DFT results

Calculations on thiospinel CuRh<sub>2</sub>S<sub>4</sub> with GGA-PBEsol yield a volume of 16.4 Å³ per atom. Experimentally, CuRh2S4 (Fd-3m) has a volume of 16.76 Å³/atom (diffraction).